Calculated properties

Task: estimate the r²SCAN result for trigonal Cd4 Mg1 S5 (space group No. 156).
Answer: mean atomic volume 24.9 Å³/atom

Q: What does r2SCAN+rVV10 give for ScHBr2 (space group P63/mmc)?
A: The mean atomic volume is 19.3 Å³/atom.

Task: estimate the PET-OMAD-S (machine-learned potential) result for tetragonal Cd1 Mg1 S1 Se1 (space group No. 115).
Answer: mean atomic volume 25.3 Å³/atom

Task: estimate the rev-vdW-DF2 result for LaNiAl (space group P-6m2).
Answer: mean atomic volume 21.7 Å³/atom

Task: estimate the r²SCAN result for orthorhombic Al5 Cu4 La2 (space group No. 69).
Answer: mean atomic volume 18.6 Å³/atom

Q: What does r²SCAN give for orthorhombic Ir1 Nb14 Pd1 (space group No. 65)?
A: The mean atomic volume is 17.5 Å³/atom.

Task: estimate the MACE-MPA-0 (machine-learned potential) result for RbHgBiBr6 (space group P312).
Answer: mean atomic volume 42.2 Å³/atom

Task: estimate the r2SCAN+rVV10+SOC result for monoclinic Al2 Cu2 Rh1 (space group No. 8).
Answer: mean atomic volume 12.9 Å³/atom

Q: What does MACE-MPA-0 (machine-learned potential) give for Ta2RuPt (space group Cmmm) (+0.8% uniaxial strain along [001]) (remark: doubtful)?
A: The mean atomic volume is 16.3 Å³/atom.

Q: What does HSE06 give for tetragonal Ge1 Mg1 N4 Sc2 (space group No. 121) (uniaxial [100] strain of -1.5%)?
A: The mean atomic volume is 13.1 Å³/atom.

Task: estimate the mBEEF result for Ba2FeTaO6 (space group P4/mmm) (remark: not the ground state).
Answer: mean atomic volume 13.6 Å³/atom

Q: What does GGA-PBEsol give for cubic Pt7 V1 (space group No. 225) (pressure: 2 GPa)?
A: The mean atomic volume is 14.7 Å³/atom.

Task: estimate the r2SCAN+rVV10 result for monoclinic C6H14O9 (space group No. 15).
Answer: mean atomic volume 7.8 Å³/atom
Experiment gives it a volume of 8.22 Å³/atom (100 K, diffraction).

Task: estimate the r²SCAN result for trigonal Ge3 Sc1 Zn2 (space group No. 156).
Answer: mean atomic volume 19.1 Å³/atom

Task: estimate the r2SCAN+SOC result for CaCuZn2 (space group R3m).
Answer: mean atomic volume 19.6 Å³/atom

Q: What does r²SCAN give for tetragonal Al1 La2 Y1 (space group No. 123)?
A: The mean atomic volume is 29.8 Å³/atom.

Task: estimate the r²SCAN result for triclinic Co19 Ge12 (space group No. 1).
Answer: mean atomic volume 12.3 Å³/atom

Task: estimate the r2SCAN+U result for KCo(HCO2)3 (space group P6322).
Answer: mean atomic volume 13.0 Å³/atom
Experiment gives KCo(HCO2)3 (P6322) a volume of 12.77 Å³/atom (180 K, diffraction).

Q: What does r2SCAN+rVV10 give for monoclinic Ag1 Hf1 K1 Se1 Te2 (space group No. 11)?
A: The mean atomic volume is 28.3 Å³/atom.

Task: estimate the r²SCAN result for hexagonal In3 Mg1 Zr5 (space group No. 193).
Answer: mean atomic volume 22.2 Å³/atom

Task: estimate the HSE06 result for tetragonal Si1 Ta1 Zr1 (space group No. 139).
Answer: mean atomic volume 17.5 Å³/atom

Q: What does TM give for orthorhombic Hf4 Sc1 Ti1 (space group No. 38) (+2.4% (100) biaxial strain)?
A: The mean atomic volume is 22.0 Å³/atom.

Q: What does GGA-PBEsol give for Ni2In-type MnFeGe (uniaxial [1-100] strain of +3%)?
A: The mean atomic volume is 11.9 Å³/atom.

Q: What does rSCAN give for half-Heusler TiNiSn (space group F-43m)?
A: The mean atomic volume is 17.1 Å³/atom.
Experiment gives it a volume of 17.44 Å³/atom (diffraction).